In the gas phase, Ni has an electron affinity of 1.16 eV as a free atom. For Ir, the electron affinity is 1.56 eV. What is the electron affinity of Mn? It is zero or negative, since the atom doesn't bind an extra electron. The measured electron affinity of In is 0.38 eV.